Computed values

olivine-type magnesium thioaluminate, CB electrons | HSE06+SOC | thermopower at 600 K for a doping level of 1e+18 cm⁻³ -597 μV K⁻¹ | thermopower at 600 K for a doping level of 1e+19 cm⁻³ -400 μV K⁻¹ | thermopower at 600 K for a doping level of 1e+20 cm⁻³ -207 μV K⁻¹ | thermopower at 600 K for a doping level of 1e+21 cm⁻³ -62 μV K⁻¹
Ti3Cu4Ga2 (space group C2/m) | r²SCAN | mean net atomic charge of Ti from Bader analysis 1.23 e | mean net atomic charge of Cu from Bader analysis -0.66 e | mean net atomic charge of Ga from Bader analysis -0.52 e
β-dichromium nitride, at 8 gigapascals | SevenNet-l3i5 (machine-learned potential) | volume per atom 10 A^3/atom; vs lab value: Cr2N (P-31m) at ambient pressure: volume = 9.97 Å³/atom (diffraction)
Ba2Si3O8 (space group P21) | r²SCAN | rms vibrational amplitude of Ba in the a direction at 298 K 0.095 angstrom | √⟨u_b²⟩ of Ba at 298 K 0.097 angstrom | rms displacement of Ba along c at 298 K 0.089 angstrom | rms vibrational amplitude of Si in the a direction at 298 K 0.085 angstrom | √⟨u_b²⟩ of Si at 298 K 0.077 angstrom | rms displacement of Si along c at 298 K 0.079 angstrom
rhombohedral Al₅As₂BiP₂ (space group R3m) | GFN1-xTB (tight binding) | volume per atom 24 A^3/atom
Y2Ir3Si (space group R-3m) | r²SCAN | imaginary dielectric function ε2 (interband only) at 3 eV 15 | imaginary dielectric function ε2 (interband only) at 5 eV 8.4
monoclinic HfLi₄O₆Ru (space group C2) | HSE | computed band gap 1.8 eV
orthorhombic AgBr₆IRb (space group Imm2) | r2SCAN+rVV10 | hole effective mass along the c axis 1.6 m₀ | b-axis hole effective mass 5.3 m₀ | a-axis hole effective mass 16 m₀
wurtz-stannite Cu₂MgS₄Si | r2SCAN's bands fitted to HSE06's (with spin-orbit coupling) | energy gap Eg of the band structure used, at the HSE06+SOC level 3.12 eV
TaNbWMn (space group P4mm) | r²SCAN | average interband ε₂ between 800 and 2500 nm 32
monoclinic NiPdSb₂Sc₂ (space group Pm) | r2SCAN shifted to the HSE06 gap | computed energy difference ΔE (absorption onset minus band gap) 1.01 eV | photon energy at which the direct absorption coefficient reaches 10 μm⁻¹ 1.36 eV | α_direct at λ = 589 nm 34 per μm | limiting efficiency of a 0.5-micrometre-thick solar cell based on the direct absorption spectrum 1.2 %
orthorhombic Ca₂Ga₄SnZn₃ (space group C222) | r2SCAN+SOC | N(E) within ~0.4 eV of EF 0.223 states/eV per atom
tetragonal AsO₅RuTh₃ (space group P4/nmm), (103) slab | r²SCAN | E_vac − EF 3.0 eV
tetragonal ordered In₀.₅Al₀.₅Te (space group I-42d), (312) slab | r2SCAN+rVV10 | surface energy 0.4 J m⁻²
hexagonal Hf₂Ni₃Si (space group P6₃/mmc) | r²SCAN | bulk modulus B0 192 GPa
tetragonal Ba₄Nb₃O₁₀ (space group I4/mmm) | r²SCAN (remark: may be too low, without LO-TO splitting) | largest phonon frequency in the Brillouin zone 659 cm⁻¹